Europium (Eu) has a first ionisation energy of 547 kJ/mol. Tables give the first ionisation energy of gadolinium (Gd) as 593 kJ/mol. Terbium (Tb) has a first ionisation energy of 566 kJ/mol. What is the first ionisation energy of dysprosium (Dy)? It is 573 kJ/mol.